First-principles data

We ran DFT-LDA on the (010) surface of LaBiO2Se in P21/m (8.1 Å film) and found that its surface ionization potential is 4.60 eV. We ran HISS on the (010) surface plane of Sr₂HfPbO₆ in #14 (t_film = 8.8 Å) and found that its surface ionization potential is 7.56 eV. When the (100) surface plane of EuAl₃(BO₃)₄ (europium aluminium borate) in #5 (terminated by O over a half layer of O, AlB, a half layer of O and O, from the bulk band edges) is calculated with r²SCAN, the surface ionization potential is 6.79 eV. We ran HSE on the (010) surface plane of VP₂O₇ in #43 (terminated by O over P, from the bulk band edges) and found that its surface ionization potential is 9.26 eV. When the (001) surface of Zr2SeS3 in Pmn21 (ending in Se over S, from the bulk band edges) is calculated with HSE, the surface ionization potential is 6.73 eV. In the lab, ZrS1.5Se0.5 (alloy, P-3m1) shows a surface ionisation energy of 6.74 eV ((001) face, photoemission threshold). When the (001) surface plane of CuVS₃ in #62 is calculated with r²SCAN, the surface ionization potential is 5.87 eV. When the (001) surface plane of Sm(NH₂SO₃)₃·H₂O in #2 (terminated by O (out of SO) over a half layer of O, H, S (out of SO) and N₂HO, from the bulk band edges) is calculated with r²SCAN+rVV10 (remark: 4f levels left out), the surface ionization potential is 8.64 eV. When the (010) surface plane of perovskite strontium tin oxide in #62 (terminated by SrO over O, from the bulk band edges) is calculated with HSE, the surface ionization potential is 5.16 eV. In experiments on SrSnO3 (Pnma), the surface ionisation energy is 7.923 eV (film, 11 nm, in situ UPS). When the (101) surface of MgB12C2 in Imma (ending in MgC2 over 4 B, from the bulk band edges) is calculated with r²SCAN, the surface ionization potential is 4.03 eV. When the (110) surface plane of Tl₃NbSe₄ in #217 (terminated by a half layer of Tl over Se, from the bulk band edges) is calculated with HSE, the surface ionization potential is 5.51 eV. We ran r²SCAN+rVV10 on the (010) surface plane of CrH₁₆C₈O₂Br₂ in #2 (terminated by a half layer of H over a half layer of H and HC, from the bulk band edges) and found that its surface ionization potential is 3.36 eV. When the (11-20) surface plane of KZnAs in #194 (terminated by KZnAs over KZnAs, from the bulk band edges) is calculated with r²SCAN+rVV10, the surface ionization potential is 3.77 eV. We ran r²SCAN on the (110) surface of Ca2Fe7O11 in C2/m (ending in Ca over FeO, from the bulk band edges) and found that its surface ionization potential is 3.17 eV. When the (100) surface plane of Bi₁₄Mo₅O₃₆ in #5 (terminated by O over Bi, O and MoO₂, from the bulk band edges) is calculated with r²SCAN, the surface ionization potential is 6.63 eV. When the (001) surface plane of Ba₂GeO₄ (dibarium germanate) in #14 (terminated by Ba over O, from the bulk band edges) is calculated with r²SCAN, the surface ionization potential is 4.43 eV. We ran r²SCAN on the (001) surface plane of BaBi₂Ta₂O₉ (barium bismuth tantalate) in #139 (terminated by BaO over 2 O, from the bulk band edges) and found that its surface ionization potential is 3.26 eV.